Computed values

Ca5Al2Sb6 [Pbam, #55], Te substituting for Sb, Wyckoff site 4h, x = 0.16, y = 0.09, z = 0.5, growth conditions giving the lowest defect formation energy by r2SCAN+rVV10 with HSE06 band edges (remark: further charges may be stable) → energy of defect formation with the Fermi level at the gap centre 0.75 eV
NiGe2 [C2/m, #12] by GGA-PBEsol → E_f -0.18 eV atom⁻¹
amorphous Hf93Al7 oxynitride with 50% N by r2SCAN+rVV10 (remark: a learned potential made the glass) → density d 9.76 g/cc
BaNi3Cu2 [P6/mmm, #191] by GGA-PBEsol → calculated E_gap 0.00 eV
Ge2Bi2Te5 [R3m, #160] by r2SCAN+rVV10 → E_f -0.14 eV atom⁻¹ [measured: Ge2Bi2Te5 (P-3m1): formation enthalpy = -210 kJ/mol (powder, 298 K, EMF of concentration cells)]
ScTaRuRh [F-43m, #216], 99Ru Mössbauer spectrum by r²SCAN → Ru IS vs. Ru metal 0.02 mm/s, nuclear quadrupole coupling constant of ruthenium 0.00 mm/s
Co(SO4)F [P-1] by r2SCAN+U → net magnetic moment μ 0.00 μ_B/atom
Hf2Ru5SiB2 [P4/mbm, #127] by r²SCAN → mean atoms-in-molecules (AIM) charge on Hf 1.74 e, mean atoms-in-molecules (AIM) charge on Ru -0.62 e, mean atoms-in-molecules (AIM) charge on Si 0.37 e, mean atoms-in-molecules (AIM) charge on B -0.36 e
RbBiS2 [R-3m, #166] by r2SCAN+rVV10 → average second-order on-site IFC of Rb atoms 38 N/m, average second-order on-site IFC of Bi atoms 89 N/m, average second-order on-site IFC of S atoms 71 N/m
Sc4Ru3Ag [R-3m] by r²SCAN → intensity reflection coefficient at 450 nm 40 %, intensity reflection coefficient at 550 nm 45 %, intensity reflection coefficient at 633 nm 47 %, intensity reflection coefficient at 650 nm 49 %
B3AlNAs2P [Amm2, #38] by r²SCAN → Debye temperature from elastic constants 752.8 K
Cs4LiMn3Br12 [Im-3m, #229] by HSE → calculated E_gap 0.00 eV
Cu3Ag [Cmcm, #63] by r²SCAN → colour parameter L* 86, a* (CIELAB colour) 2, CIELAB b* (+ yellow, − blue) 10, C* (CIELAB color) 10
ScRuP [P-62m, #189] by r²SCAN (remark: metallic, and in good metals electrons carry most of the heat) → B/G ratio 1.70, longitudinal sound velocity 7.10 km s⁻¹, transverse speed of sound 4.08 km s⁻¹, Debye-averaged speed of sound 4.53 km s⁻¹, Debye temperature θ_D 548 K, minimum lattice thermal conductivity 1.4 W/m-K
CuAlAsO [P4/nmm, #129] by r²SCAN → mean atoms-in-molecules (AIM) charge on Cu 0.17 e, mean atoms-in-molecules (AIM) charge on Al 2.30 e, mean atoms-in-molecules (AIM) charge on As -0.69 e, mean atoms-in-molecules (AIM) charge on O -1.78 e
BaSn2S3 [P21/m, #11], interstitial Cu by the study of a defect (r2SCAN+rVV10, against HSE06's band edges) → defect formation energy at mid-gap under the most favorable growth conditions 0.91 eV, energy to form the interstitial from its elemental reservoir at a mid-gap Fermi level 0.91 eV
pyrite-type PdSb2(111) with a C15 LuIr2(111) overlayer by r2SCAN+rVV10 → ideal work of separation 3.05 J/m^2, minimum atom–atom distance between film and substrate 2.51 Å
CaTi2TeO8 [C2/m] by r²SCAN → conduction-band density-of-states effective mass 2.7 m_0, effective DOS N_c (T = 300 K) 1.1e+20 cm⁻³, energy offset of the second conduction band from the first 0.67 eV, hole mass 2.1 m_0, valence band DOS mass 2.1 m_0, 300 K effective density of valence-band states N_V 7.5e+19 cm⁻³
tetragonal CuAlS2(110) with a cubic ThN(110) overlayer by r2SCAN+rVV10 → minimum atom–atom distance between film and substrate 1.82 Å, interface dipole -0.92 eV
Y6SbP2Te3 [C2/m, #12] by r2SCAN+rVV10 → wavelength at the reflectance minimum 740 nm, reflectance at the dip 22 %
(11-20) InBiTe2 surface [R3m, #160], 13.1 Å thick film by HISS → CBM depth below vacuum 3.77 eV
AuCu3-type LuGa3 by r²SCAN → free-carrier plasma frequency 7.45 eV, rms electron group velocity at E_F 9.54 ×10⁵ m/s, ρλ 9.25 ×10⁻¹⁶ Ω m²
Ag(111)/CaWO4(112) by r2SCAN+rVV10 (remark: this method failed a lab check: a work of adhesion's change between two substrates) → ideal work of separation 0.53 J/m^2, min(W_sep, 2γ_metal) 0.53 J/m^2, wetting angle θ 125 degrees
ZnGe(PO4)2 [C2/m, #12], at T = 300 K by r²SCAN → median relaxation time of heat-carrying phonons along the highest-κ direction 1.4 ps